{"formula": "Bi₂CaO₄", "sg": "Imma, no. 74", "xc": "r2SCAN", "splitting of the top two valence bands [eV]": 0.44}
{"formula": "GeNbTe₆", "sg": "C2/m, no. 12", "xc": "r2SCAN", "volumetric mass density [g cm⁻³]": 6.24, "energy relative to the most stable decomposition products [meV per atom]": 32, "cohesion energy [eV per atom]": 3.22, "density of states at the Fermi level [per eV per atom]": 0.31}
{"formula": "Bi₂S₃(100) [Pnma] covered by CaSnO₃(100) [Pnma]", "xc": "r2SCAN+rVV10", "work of separation [J/m2]": 0.792, "shortest nearest-neighbor distance across the interface [Å]": 2.29, "interface dipole (ID) [eV]": 0.183}
{"formula": "CaGeRu₂Si", "sg": "I4mm, no. 107", "xc": "HSE06", "elastic constant C33 [GPa]": 153.4, "elastic constant C44 [GPa]": 54.11, "ν (Hill average)": 0.258, "longitudinal wave velocity of the polycrystalline aggregate [km s⁻¹]": 5.541, "transverse acoustic velocity v_T in polycrystalline form [km s⁻¹]": 3.165, "Debye characteristic temperature from elastic data [K]": 404.6}
{"formula": "Sb₂SiTe₄", "sg": "R-3m, no. 166", "xc": "r2SCAN + SOC", "remark": "The undoped crystal's own electrons and holes change the coefficient by 10 μV/K or more up to 10¹⁸ per cm³ at 300 K, up to 10¹⁹ at 600 K and up to 10²⁰ at 900 K, and the second set's often at heavier doping and lower temperature too. Those values hang on the gap, and on giving electrons and holes the same relaxation time. r2SCAN usually makes a gap too narrow. HSE06 gives these bands a gap of 0.13 eV", "σ_aa/τ at zero doping and T = 300 K [×10¹⁸ per Ω m s]": 0.70, "σ_aa/τ at zero doping and T = 600 K [×10¹⁸ per Ω m s]": 4.1, "σ_aa/τ at zero doping and T = 900 K [×10¹⁸ per Ω m s]": 11, "σ_c/τ (undoped, 300 K) [×10¹⁸ per Ω m s]": 0.14, "σ_c/τ (undoped, 600 K) [×10¹⁸ per Ω m s]": 1.5, "σ_c/τ (undoped, 900 K) [×10¹⁸ per Ω m s]": 4.7}
{"formula": "Se₄Sr₅Te(110) surface", "sg": "I4/m, no. 87", "case": "top layer SrTe, then SrSe, from the bulk band edges", "xc": "r2SCAN+rVV10", "surface electron affinity [eV]": 2.81}
{"formula": "amorphous Al37Ta35Hf28 oxide", "xc": "r2SCAN+rVV10", "remark": "a learned potential made the glass", "mean Born effective charge of aluminum [e]": 3.07, "mean Born effective charge of hafnium [e]": 5.01, "mean Born effective charge of oxygen [e]": -2.25, "mean Born effective charge of tantalum [e]": 5.52}
{"formula": "Co₃GaZr₂", "sg": "P6₃/mmc, no. 194", "xc": "r2SCAN", "Néel temperature [K]": 438, "T_ord (mean field) [K]": 964, "Curie–Weiss temperature [K]": 866, "bandwidth of the spin-wave dispersion [meV]": 719, "spin-wave velocity along the fastest direction [km s⁻¹]": 22, "minimum magnon velocity v_min [km s⁻¹]": 15}
{"formula": "In₂SeTe", "sg": "P-6m2, no. 187", "xc": "HSE06 + SOC", "undoped thermopower S at 300 K with relaxation time inversely proportional to the DOS [μV/K]": -888, "undoped thermopower S at 600 K with relaxation time inversely proportional to the DOS [μV/K]": -475, "undoped thermopower S at 900 K with relaxation time inversely proportional to the DOS [μV/K]": -328}
{"formula": "GaMgNbRu", "sg": "F-43m, no. 216", "xc": "r2SCAN", "gallium 4p occupation number per atom": 2.8, "gallium 4p band centre (filled states only, valence band top at zero) [eV]": -3.02}
{"formula": "LiNO₃", "sg": "R-3c, no. 167", "measured": "formation enthalpy = -115.47 kcal/mol (298 K)", "xc": "optB88-vdW", "enthalpy of formation [eV per atom]": -1.12}
{"formula": "RhW", "sg": "Pmma, no. 51", "xc": "r2SCAN", "remark": "doubtful: differences from other cells or methods may come from unequal k-meshes, smearings or other settings", "wavenumber of the lowest-lying optical phonon at the Brillouin zone centre (negative if imaginary) [cm⁻¹]": 73.04}
{"formula": "Ca2GaSbSe5", "sg": "Cmc21", "xc": "HSE06", "theoretical energy gap [eV]": 1.41}
{"formula": "RhPdPt14", "sg": "Amm2", "xc": "r2SCAN", "magnetic moment at the Rh site [μ_B]": 1.18, "magnetic moment at the Pd site [μ_B]": 0.43}
{"formula": "Pd₅TeTl", "sg": "P4/mmm, no. 123", "xc": "r2SCAN", "density of states at the Fermi level [per eV per atom]": 0.38}
{"formula": "GeSi", "sg": "Pmma, no. 51", "measured": "Si0.5Ge0.5 (alloy, amorphous): optical gap = 1.45 eV (film, hydrogenated a-Si,Ge:H, about 50 at.% Ge, glow discharge, Tauc plot)", "xc": "HSE06", "theoretical energy gap [eV]": 0.90}
{"formula": "Cl₈Ga₂Pt", "sg": "C2/m, no. 12", "xc": "r2SCAN+rVV10 shifted to the HSE06 gap", "index of refraction at 589 nm for light polarized 31° from the c-axis": 1.77, "n_b(589 nm)": 1.81, "principal refractive index at 589 nm (36° from a)": 1.94}
{"formula": "Na₂S₄SiSn", "sg": "Pmn2₁, no. 31", "xc": "r2SCAN+rVV10", "a-axis hole effective mass [m0]": 0.22, "effective mass of holes in the b direction [m0]": 2.1, "hole effective mass along [001] [m0]": 17}
{"formula": "MnS₆Ti₂", "sg": "P-3m1, no. 164", "xc": "HSE06", "theoretical energy gap [eV]": 0.69}
{"formula": "alpha-CN₂Sr", "sg": "Pnma, no. 62", "xc": "r2SCAN", "shear modulus [GPa]": 17.3, "E-modulus [GPa]": 47.0, "Poisson ratio": 0.36, "volumetric mass density [g cm⁻³]": 3.18, "hydrostatic bulk modulus [GPa]": 56.5, "Ranganathan–Ostoja-Starzewski anisotropy index": 0.51}
{"formula": "CuGd₂KMo₄O₁₆", "sg": "C2/c, no. 15", "measured": "volume = 13.63 Å³/atom (diffraction)", "xc": "r2SCAN", "atomic volume [Å³/atom]": 13.5}
{"formula": "Ba₂CaIn₂P₄", "sg": "C2/m, no. 12", "xc": "r2SCAN+rVV10", "magnitude of the Ca quadrupole coupling constant [MHz]": 4.54, "highest ν_NQR(Ca) [MHz]": 0.972, "electric field gradient (EFG) V_zz at indium nuclei [×10²¹ V/m²]": -10.3, "(V_xx − V_yy)/V_zz at the In site": 0.96, "magnitude of the In quadrupole coupling constant [MHz]": 193, "highest ν_NQR(In) [MHz]": 29.6}
{"formula": "Cd₃HgS₄", "sg": "P-43m, no. 215", "case": "sulfur-on-mercury antisite defect", "xc": "r2SCAN+rVV10 with HSE06 band edges", "(+/2+) defect level above the top of the valence band [eV]": 0.15, "(+/2+) defect level below the bottom of the conduction band [eV]": 1.51, "(0/+) defect level above the top of the valence band [eV]": 0.61, "(0/+) defect level below the bottom of the conduction band [eV]": 1.05, "(-/0) defect level above the top of the valence band [eV]": 1.53, "(-/0) defect level below the bottom of the conduction band [eV]": 0.13}
{"formula": "Ca₉O₂Sn₃", "sg": "P-3m1, no. 164", "xc": "r2SCAN", "avg. Bader vol. (Ca) [Å³]": 15.4, "avg. Bader vol. (Sn) [Å³]": 55.3, "avg. Bader vol. (O) [Å³]": 16.2}